Simulation summary

alpha-Sc | PBE0 | θ_D 431 K [experimental value: Debye temperature = 345.3 K]
Nb2VFe (P4/mmm, tetragonal) | DFT (r2SCAN) (remark: metallic, and in good metals electrons carry most of the heat) | θ_D 364 K | glass limit of κ_lat 1.0 W m-1 K-1
Na2Ti2Sb2O (I4/mmm, tetragonal) | B3LYP | θ_D 322 K [experimental value: Debye temperature = 209 K (calorimetric, low-temperature heat capacity fit)]